Calculated properties

Task: estimate the r2SCAN+rVV10 and r2SCAN result for Ag3TaTe4 (P-43m) (remark: signs depend on the cell's orientation).
Answer: piezoelectric matrix element d14 (strain-charge form) -13.0 pC/N

Task: estimate the r²SCAN result for AlCr2VS6 (R3).
Answer: modulus of rigidity 57.9 GPa, Young's modulus (Y) 147 GPa, Poisson's ratio 0.27, ρ 3.60 g cm⁻³, hydrostatic bulk modulus 104 GPa and A^U 0.25

Q: What does r2SCAN+D3(BJ) give for WMo2S2Se2Te2 (P3m1) (-3% biaxial strain in the (0001) plane, other dimensions held)?
A: The nearest-neighbor distance averaged over all atoms is 2.532 Å, the shortest bond length from Te to its first coordination sphere is 2.674 Å and the longest center-to-vertex distance in the Te coordination polyhedron is 2.674 Å.

Q: What does r²SCAN give for BaPtSeO6 (P312)?
A: The E_hull is 122 meV per atom, the cohesive energy (E_coh) is 4.37 eV per atom, the ρ is 6.48 g cm⁻³ and the DFT+SOC formation energy is -1.345 eV per atom.

Task: estimate the r²SCAN result for ordered Hg0.5Cd0.25Zn0.25S (I-42m).
Answer: DOS effective mass md* of the conduction band 0.10 m_e, NC (300 K) 7.9e+17 per cm³, splitting between the lowest and second-lowest conduction bands 3.00 eV, hole effective mass 0.72 m_e, valence-band density-of-states effective mass 1.3 m_e and hole effective density of states (Nv) at room temperature 3.9e+19 per cm³

Q: What does PBEsol + spin-orbit coupling give for Mg3Pt2Au (P4/mmm)?
A: The superconducting critical temperature Tc at μ* = 0.10 is 0.00 K and the superconducting critical temperature Tc at μ* = 0.16 is 0.00 K.

Task: estimate the r²SCAN result for Mg2RhGe (R3m).
Answer: ħω_p (intraband, unscreened) 5.01 eV, minimum unscreened plasma energy over polarizations 1.34 eV, lowest bulk plasmon energy 15.21 eV, Q_LSP (−ε′/ε″) at 633 nm 0.47 and solar-weighted absorptance of an optically thick sample 40 %

Q: What does r²SCAN give for Ce4N3 (Pm-3m)?
A: The cell volume per atom is 18 Å^3/atom.

Task: estimate the r²SCAN result for InZnGaOx glass (In:Zn:Ga = 79:14:7) (remark: a learned potential made the glass).
Answer: dielectric constant κ (static) 14.962

Q: What does r2SCAN+D3(BJ) give for C36H30S6 (P-1)?
A: The cell volume per atom is 10 Å^3/atom.

Task: estimate the HSE06 result for BaNi2S3 (Cmcm).
Answer: calculated smallest direct gap 1.49 eV

Task: estimate the r²SCAN result for CrNb2Te4 (C2/m).
Answer: Fermi-level DOS including spin-orbit effects 0.27 per eV per atom

Task: estimate the r2SCAN+rVV10 result for PbCd2Br6 (C2/m).
Answer: electric field gradient (EFG) Vzz at lead nuclei 7.03 ×10²¹ V/m², EFG asymmetry (Pb) 0.80, electric field gradient (EFG) Vzz at cadmium nuclei 1.61 ×10²¹ V/m² and EFG asymmetry (Cd) 0.56

Task: estimate the PET-OMat-S (machine-learned potential) result for TiIrPtFe (Pmmm).
Answer: lowest zone-centre optic mode frequency (negative when imaginary) 101.0 cm-1

Q: What does r²SCAN give for CaIn2ZrO6 (R3)?
A: The C15 is 6.4 GPa.

Q: What does r²SCAN give for Nd2Ni2Cd (P4/mbm)?
A: The ħω_p (intraband, unscreened) is 3.47 eV, the minimum unscreened plasma energy over polarizations is 3.32 eV, the lowest bulk plasmon energy is 9.43 eV, the Q_LSP (−ε′/ε″) at 633 nm is 0.23, the solar-weighted absorptance of an optically thick sample is 36 % and the luminous transmittance T_lum for a 10 nm thin film is 22 %.

Q: What does r²SCAN give for DyRu4B4 (I41/acd)?
A: The ħω_p (intraband, unscreened) is 2.22 eV, the minimum unscreened plasma energy over polarizations is 1.81 eV, the lowest bulk plasmon energy is 22.70 eV, the solar-weighted absorptance of an optically thick sample is 44 %, the luminous transmittance T_lum for a 10 nm thin film is 17 % and the bandwidth of hyperbolic dispersion is 0.00 eV.

Task: estimate the r²SCAN result for Co2RhSi (P-3m1) (remark: the magnetic order is undecided).
Answer: maximum magnetic moment on an individual atom 2.08 μB, μ0M 0.82 T, absolute value of the spin polarization at EF 53 % and magnetic energy difference ΔE = E_other − EFM (lowest-energy other order) 0.0 meV per magnetic atom

Experimentally, PtCo (P4/mmm) has a net moment of 1.2 μB/atom.
Task: estimate the SCAN result for L10 PtCo (P4/mmm) (remark: not the ground state).
Answer: magnetic moment per atom 0.0 Bohr magnetons per atom

Task: estimate the r2SCAN+U result for ZnCo2SbO6 (P1).
Answer: electric field gradient (EFG) Vzz at zinc nuclei 3.91 ×10²¹ V/m², EFG asymmetry (Zn) 0.06, magnitude of CQ(Zn) 11.5 MHz, highest pure quadrupole resonance frequency of zinc 3.45 MHz, electric field gradient (EFG) Vzz at antimony nuclei 5.49 ×10²¹ V/m² and EFG asymmetry (Sb) 0.32

When FeBeSi (Γ) is measured, the density is 5.13 g/cm³.
Q: What does r²SCAN give for FeBeSi (Fdd2)?
A: The E_hull is 0.0 meV per atom, the cohesive energy (E_coh) is 4.65 eV per atom and the ρ is 5.38 g cm⁻³.

Q: What does HSE06 give for a pair made of a phosphorus monovacancy and a gallium monovacancy in zinc blende gallium phosphide (remark: shallow levels aren't counted)?
A: The highest thermodynamically stable charge state is 2 e.

When GeTe (R3m) is measured, the Debye temperature is 166 K (calorimetric, low-temperature limit).
Q: What does r2SCAN+rVV10 give for GeTe (Pnma)?
A: The maximum phonon frequency is 189 cm-1, the phonon band center is 111 cm-1, the Debye temperature ΘD based on the mean phonon frequency ⟨ω⟩ is 214 K, the largest phonon DOS gap is 39 cm-1, the zero-point energy (ZPE) is 20.7 meV per atom and the mass-specific isochoric heat capacity at 298 K is 0.242 J g⁻¹ K⁻¹.

Q: What does r²SCAN give for YCo4Sn2Ge4 (I-42m)?
A: The electric field gradient (EFG) Vzz at yttrium nuclei is 4.89 ×10²¹ V/m², the EFG asymmetry (Y) is 0.00, the electric field gradient (EFG) Vzz at cobalt nuclei is -2.61 ×10²¹ V/m², the EFG asymmetry (Co) is 0.46, the magnitude of CQ(Co) is 26.6 MHz and the highest pure quadrupole resonance frequency of cobalt is 5.57 MHz.